Calculated properties

F at the O position (F_O) in orthorhombic Y3O4Br (space group Cmcm, orthorhombic) (site 4c at 0 0.57 0.25) was studied in r²SCAN with HSE06 band edges (remark: further charges may be stable), where its number of unpaired electrons (q = +1) equals 0.00 and its number of unpaired electrons (q = 0) equals 1.
rhombohedral calcium nitride bromide (Ca2NBr) (space group R-3m, rhombohedral) was studied in r2SCAN, where its average partial charge on calcium by Bader partitioning equals 1.44 e, its average partial charge on nitrogen by Bader partitioning equals -2.04 e and its average partial charge on bromine by Bader partitioning equals -0.85 e.
Within r²SCAN+rVV10, tetragonal Ba2Ca2BiSbO (space group I4mm, tetragonal) is found to have a bandgap pressure coefficient αP of -57.3 meV/GPa, a computed dE_g/d ln V of 2.49 eV, a computed direct band gap deformation potential ∂Eg,dir/∂ln V of 2.49 eV and a B of 43.5 GPa.
Yb at the Ag position (Yb_Ag) in tetragonal AgZn2AlS4 (space group I-42m, tetragonal) was studied in r²SCAN with HSE06 band edges, where its number of unpaired electrons (q = +2) equals 1 and its number of unpaired electrons (q = +1) equals 0.00.
Within r2SCAN, orthorhombic VRh2Ir (space group Ama2, orthorhombic) is found to have a K0 of 302 GPa.
Within r2SCAN, orthorhombic BaCa2Cu (space group Cmcm, orthorhombic) is found to have a σ_abs/V for a small spherical nanoparticle in water at λ = 400–700 nm of 53 μm²/μm³ and a σ_abs/V for a small spherical nanoparticle in water at λ = 700–1350 nm of 6.7 μm²/μm³.
Within HISS, monoclinic Na6Si3OS8 (space group P21/c, monoclinic) (on the r2SCAN structure) is found to have a computed minimum direct energy gap of 5.26 eV.
Within r²SCAN+rVV10, orthorhombic PaO2I (space group Cmcm, orthorhombic) is found to have a conduction-band mass along the layers of 10 m_e, a me* (DOS) of 14 m_e, an effective density of states for electrons at T = 300 K of 1.3e+21 cm⁻³, an energy offset of the second conduction band from the first of 0.00 eV, a hole effective mass of 1.4 m_e and an in-plane mh* of 0.95 m_e.
ZnCoSnF6 (space group P312) was studied in r²SCAN+U, where its formation energy from the elements equals -2.41 eV/atom.
orthorhombic CaLaCuSi3 (space group Fmmm, orthorhombic) was studied in r2SCAN, where its K0 equals 83 GPa.
Pd at the Ag position (Pd_Ag) (site 6 of 6) in trigonal Ag2Cu (space group P3m1, trigonal) (1 in 24) was studied in HSE06, where its substitutional energy equals -0.60 eV.
Within PBEsol, tetragonal CaMoMnP2 (space group I-4m2, tetragonal) (on the lattice of CaCrMnP2) is found to have a density of states within about 0.2 eV of the Fermi energy of 0.683 states/eV per atom, a spin polarisation in the vicinity of the Fermi level of -3.63 % and a maximum atom-resolved spin moment of 2.088 μ_B.
Within r²SCAN+rVV10, BaAg5 (0001) [P6/mmm] on a cobalt chromite (111) [Fd-3m] substrate (remark: this method failed a lab check: work of separation) is found to have an ideal work of separation (W_sep) of 1.65 J m-2.
Within r2SCAN, pyrochlore mercury pyroantimonate is found to have a Hg 5d orbital occupancy per atom of 9.9, an occupied Hg 5d band center relative to the valence band maximum of -4.53 eV, a Sb 5s orbital occupancy per atom of 0.6, an occupied Sb 5s band center relative to the valence band maximum of -8.85 eV, a Sb 5p orbital occupancy per atom of 1.1 and an occupied Sb 5p band center relative to the valence band maximum of -5.30 eV.
tetragonal Rh4ZnAl3 (space group I4/mmm, tetragonal) was studied in r2SCAN, where its formation energy from the elements equals -1.04 eV/atom.
Within optB86b-vdW, eta-AuSn4 (space group Ccce, orthorhombic) is found to have a formation energy from the elements of -0.09 eV/atom. In the lab, AuSn4 (Aea2) shows a formation enthalpy of -39.5 kJ/mol, or -0.0819 eV per atom (by solution calorimetry).
Within HSE06, hole transport in triclinic Hf7TiO16 (space group P-1, triclinic) is found to have a Seebeck coefficient S at T = 900 K and doping concentration 1e+18 cm⁻³ of 770 μV/K, a Seebeck coefficient S at T = 900 K and doping concentration 1e+19 cm⁻³ of 571 μV/K, a Seebeck coefficient S at T = 900 K and doping concentration 1e+20 cm⁻³ of 373 μV/K and a Seebeck coefficient S at T = 900 K and doping concentration 1e+21 cm⁻³ of 174 μV/K.
The (100) face of tetragonal ScIn(PO4)2 (space group I-4m2, tetragonal) (terminated by 2 O over ScInP2O4, from the bulk band edges) was studied in r2SCAN, where its surface ionization potential (IP) equals 8.32 eV.
orthorhombic SrNiF5 (space group P212121, orthorhombic) was studied in r²SCAN+U, where its T_Curie equals 21 K, its mean-field transition temperature TMF equals 41 K, its Weiss temperature equals 41 K, its magnon energy bandwidth equals 40 meV, its spin-wave stiffness coefficient equals 42 meV Å² and its exchange stiffness parameter equals 0.19 pJ/m.
cubic LiRhH3 (space group Pm-3m, cubic) was studied in r2SCAN, where its shortest Rh–H bond length equals 1.70 angstrom and its shortest Li–H bond length equals 2.40 angstrom.
tetragonal CrRh5Al4 (space group P4/mmm, tetragonal) was studied in r2SCAN, where its logarithmic volume derivative of the magnetic moment equals 0.97 and its B equals 202 GPa.
hexagonal RhCu3Ga3 (space group P63/m, hexagonal) was studied in PET-MAD-S 1.6 (machine-learned potential) (remark: without LO-TO splitting), where its highest phonon wavenumber at q = 0 (without LO–TO splitting) equals 247 cm⁻¹.
Within r2SCAN, triclinic zinc metatitanate (ZnTiO3) (space group P-1, triclinic) (+1% biaxial strain in the (001) plane) is found to have a min. optical phonon freq. at Γ (imag. as negative) of 86.27 cm⁻¹, a mean electronic dielectric constant ε∞ of 3.732 and a long-wavelength refractive index n∞ averaged over polarisation directions of 1.932.
Within r2SCAN, Ag3TaSe2S2 (space group Cmm2) is found to have a na of 2.202, a refractive index nb (E ∥ b) of 2.233 and a n (E ∥ c) of 2.202.
trigonal LiSrZnF6 (space group P312, trigonal) (+1.5% biaxial strain in the (0001) plane, other dimensions held) was studied in MACE-MPA-0 (machine-learned potential), where its min. optical phonon freq. at Γ (imag. as negative) equals 84.68 cm⁻¹.
Within SevenNet-0+D3(BJ) (machine-learned potential), Si at the Sb position (Si_Sb) (site 3 of 4) in orthorhombic In5Al2Sb7 (space group Imm2, orthorhombic) (1 in 14) is found to have a substitutional energy of 0.74 eV.
CB electrons in monoclinic SrTiGeO5 (space group P21/c, monoclinic) was studied in HSE06 + spin-orbit coupling, where its maximum PF/τ at 300 K with a Seebeck coefficient of at least 100 μV/K in magnitude equals 8.2 ×10¹⁰ W/(m K² s).
monoclinic CuAu5Ga4 (space group C2/m, monoclinic) was studied in r2SCAN, where its interband contribution to ε2 at 0.5 eV equals 115, its interband contribution to ε2 at 0.75 eV equals 70, its interband contribution to ε2 at 1 eV equals 59, its interband contribution to ε2 at 1.25 eV equals 41, its interband contribution to ε2 at 1.5 eV equals 32 and its interband contribution to ε2 at 2 eV equals 19.
tetragonal SrCaMnO4 (space group I4mm, tetragonal) was studied in r²SCAN+U, where its shear modulus equals 89.8 GPa, its elastic modulus (E) equals 224 GPa, its Poisson's ratio σ equals 0.25, its crystal density equals 4.81 g/cc, its B equals 147 GPa and its elastic anisotropy index Aᵁ equals 0.07.
orthorhombic MgBeSiO4 (space group Pnma, orthorhombic) was studied in r2SCAN, where its computed band gap Eg equals 5.48 eV.
Within r2SCAN, Sc3CoNi2 (space group P4/mmm) (remark: metallic, and in good metals electrons carry most of the heat) is found to have a B/G of 1.94, a longitudinal sound velocity vL of 5.81 km s⁻¹, a S-wave velocity VS of 3.22 km s⁻¹, an average speed of sound of 3.58 km s⁻¹, a Debye temp. of 427 K and a minimum lattice thermal conductivity of 1.1 W/(m·K).
Within optB88-vdW, tetragonal K2SrSb2O7 (space group I4/mmm, tetragonal) is found to have an atomic volume of 14.9 Å3/atom.